First-principles data

r2SCAN run on Mg3Rh2Pt (P4/mmm) finished: atomic volume = 15 Å³/atom
PBEsol run on Fe₂Ni₃Pt (P4/mmm, no. 123) finished: atomic volume = 12 Å³/atom
r2SCAN run on CoPtP (P4/nmm, no. 129) finished: atomic volume = 13 Å³/atom
PBEsol+D3(BJ) run on CuPt-ordered InAlP2 (R3m), at 1.5 GPa finished: atomic volume = 22 Å³/atom
r2SCAN run on Sr₂Bi₂O₅ (Pnma, no. 62) finished: atomic volume = 19 Å³/atom
optB86b-vdW run on TaNbRh₄Al₆ (I4/mmm, no. 139) finished: atomic volume = 14 Å³/atom
r2SCAN run on CoPdPt (R-3m, no. 166) finished: atomic volume = 14 Å³/atom
r2SCAN run on ZrTiNb₄Mo₆ (C2/m, no. 12) finished: atomic volume = 17 Å³/atom
r2SCAN run on Sr₄Pd₃P (Pmm2, no. 25) finished: atomic volume = 27 Å³/atom
PBEsol run on K2NaPb2Cl8 (P-1) (remark: doubtful: it relaxed to a cell whose proportions differ from the given one's by over 8%) finished: atomic volume = 36 Å³/atom
GFN1-xTB (tight binding) run on InGaAl₂P₄ (Amm2, no. 38) finished: atomic volume = 23 Å³/atom
r2SCAN+rVV10 run on SnC (P-3m1, no. 164) finished: atomic volume = 23 Å³/atom
BLYP run on monoclinic As₂Te₃ (remark: it relaxed far from the starting structure) finished: atomic volume = 66 Å³/atom; vs experiment: volume = 28.45 Å³/atom (diffraction)
r2SCAN run on MgAu2 (Cmcm) finished: atomic volume = 17 Å³/atom
r2SCAN+D3(BJ) run on C₅H₄N₂O₃Te₂ (P-1, no. 2) finished: atomic volume = 14 Å³/atom
r2SCAN run on Fe10ZnAl5 (I422) finished: atomic volume = 13 Å³/atom
r2SCAN+rVV10 run on CTe₂ (Pa-3, no. 205) finished: atomic volume = 36 Å³/atom
r2SCAN run on YScTe₂ (Pmma, no. 51) finished: atomic volume = 28 Å³/atom
AM05 run on KLuO₂ (P6₃/mmc, no. 194) finished: atomic volume = 15 Å³/atom
r2SCAN+U+rVV10 run on Rb₂MnBr₂Cl₂ (Immm, no. 71) finished: atomic volume = 30 Å³/atom
r2SCAN run on CuGaₓB₁₋ₓS₂ (x = 0.625) (I-42d, no. 122), random-alloy phase finished: atomic volume = 17 Å³/atom
r2SCAN run on Mg₂SnHg₂S₅ (R3m, no. 160), pressure: 8 GPa finished: atomic volume = 19 Å³/atom
r2SCAN+U+rVV10 run on AuVCl₆ (Cmcm, no. 63) finished: atomic volume = 25 Å³/atom
r2SCAN+rVV10 run on C₄H₁₆Cl₆N₂Ti (Pnnm, no. 58) finished: atomic volume = 12 Å³/atom; vs experiment: volume = 12.51 Å³/atom (diffraction)